## C$_{5}$H$_{7}$N$_{11}$O$_{6}$ [P-1, #2], under 1 GPa
r²SCAN+D3(BJ) results
volume: 9.2 Å³/atom
observed: C5H7N11O6 (P-1) at ambient pressure: volume 9.97 Å³/atom (150 K, diffraction)

## LiMnHfSe$_{4}$ [Imma, #74]
r²SCAN results
volume: 23.2 Å³/atom

## RbCuHfTe3 [Pnma]
HSE results
volume: 31.2 Å³/atom

## SrCo$_{2}$In$_{2}$ [I4/mmm, #139]
BEEF-vdW results
volume: 21.3 Å³/atom

## In$_{4}$As$_{3}$Sb [Pmm2, #25]
rVV10 results
volume: 31.8 Å³/atom

## LiCa$_{2}$Pt$_{4}$Si$_{3}$ [P-4m2, #115]
r²SCAN results
volume: 17.3 Å³/atom

## TlFeCl$_{3}$ [C2/m, #12]
r²SCAN+U+rVV10 results
volume: 27.5 Å³/atom

## LaPu2F11 [Ibam]
r²SCAN+U results
volume: 17.9 Å³/atom

## BaFe$_{2}$(P$_{2}$O$_{7}$)F$_{2}$ [Pmmn, #59]
r²SCAN+U results
volume: 13.4 Å³/atom
observed: volume 13.35 Å³/atom (diffraction)

## vacancy-ordered double perovskite Cs$_{2}$PtI$_{6}$
PET-OMAD-S (machine-learned potential) results
volume: 40.0 Å³/atom
observed: volume 38.59 Å³/atom (diffraction)

## Na$_{2}$CN$_{2}$ [R-3m, #166]
r²SCAN results
volume: 15.5 Å³/atom

## InGa$_{3}$S$_{6}$ [Pc, #7]
r²SCAN+rVV10 results
volume: 22.5 Å³/atom

## AlSiS [R-3m, #166], under 2 GPa
optB88-vdW results
volume: 21.2 Å³/atom

## rock-salt YbS [Fm-3m]
r²SCAN+D3 results
volume: 21.0 Å³/atom
observed: volume 22.87 Å³/atom (diffraction)

## La$_{3}$N$_{2}$ [R-3m, #166]
r²SCAN+rVV10 results
volume: 22.8 Å³/atom

## NpCr$_{2}$Ge$_{2}$ [Immm, #71]
r²SCAN results
volume: 18.4 Å³/atom